Q: What does PET-OMat-S (machine-learned potential) give for Ni8IrCoNb2 (P-4m2) (1/1 SL)?
A: The volume is 12.2 Å³ per atom.

Task: estimate the HSE12 result for Mo2Co3Pt (P-6m2) (remark: doubtful).
Answer: volume 14.2 Å³ per atom

Task: estimate the r2SCAN+rVV10 result for TaInS4 (P21).
Answer: volume 23.1 Å³ per atom

Task: estimate the rVV10 result for ReWS3Te (P3m1).
Answer: volume 20.0 Å³ per atom

Q: What does GGA-PBEsol give for Zn4BeSe5 (I-4)?
A: The volume is 21.2 Å³ per atom.

Task: estimate the r2SCAN+rVV10 result for TlIn2AcBr6 (R3).
Answer: volume 36.0 Å³ per atom

Q: What does GGA-PBEsol give for AgAlSiTe4 (I-4)?
A: The volume is 29.5 Å³ per atom.

Task: estimate the r2SCAN+rVV10 result for Mg5Se3 (P4/mmm).
Answer: volume 21.0 Å³ per atom

Task: estimate the MACE-MPA-0 (machine-learned potential) result for RuZr2Si2 (Immm).
Answer: volume 17.0 Å³ per atom

Q: What does r²SCAN give for Sc2MgZn5 (Amm2)?
A: The volume is 16.9 Å³ per atom.

Q: What does GGA-PBEsol give for Ag12Zn3Sn (P4/mmm)?
A: The volume is 16.4 Å³ per atom.

Q: What does HSE06 give for Ca3Li4P4 (Immm)?
A: The volume is 17.7 Å³ per atom.

Task: estimate the r²SCAN result for Ga2Zr (Cmmm).
Answer: volume 17.7 Å³ per atom
In experiments on it, the volume is 17.69 Å³/atom (diffraction).

Task: estimate the r²SCAN result for Sb3Al3N2As4 (P3m1).
Answer: volume 22.5 Å³ per atom

Q: What does r2SCAN+rVV10 give for AlCd3Pd4 (I4/mmm)?
A: The volume is 16.0 Å³ per atom.

Q: What does r²SCAN give for AlGaRuNi (F-43m)?
A: The volume is 12.6 Å³ per atom.

Q: What does r²SCAN give for TaGa2O5 (Pc)?
A: The volume is 11.8 Å³ per atom.

Q: What does r²SCAN give for SrTh3Bi4 (Cmmm)?
A: The volume is 35.2 Å³ per atom.

Task: estimate the HSE06 result for ZnAgCr4Se8 (F-43m).
Answer: volume 21.4 Å³ per atom

Task: estimate the PET-OMat-S (machine-learned potential) result for AlIn2As2Sb (Imm2).
Answer: volume 29.7 Å³ per atom

Task: estimate the r²SCAN result for Ni2LaP2 (I4/mmm) (under 2.5 GPa).
Answer: volume 15.1 Å³ per atom
In the lab, Ni2LaP2 (I4/mmm) at ambient pressure shows a volume of 15.47 Å³/atom (diffraction).

Q: What does GGA-PBEsol give for NiSr2O2Cl2 (I4/mmm) (AFM stacking of FM (110) layers)?
A: The volume is 17.0 Å³ per atom.

Q: What does r²SCAN give for Rh3Be5 (Cmmm)?
A: The volume is 10.0 Å³ per atom.

Q: What does PET-MAD-S 1.6 (machine-learned potential) give for Sn7Si5 (Pm)?
A: The volume is 28.2 Å³ per atom.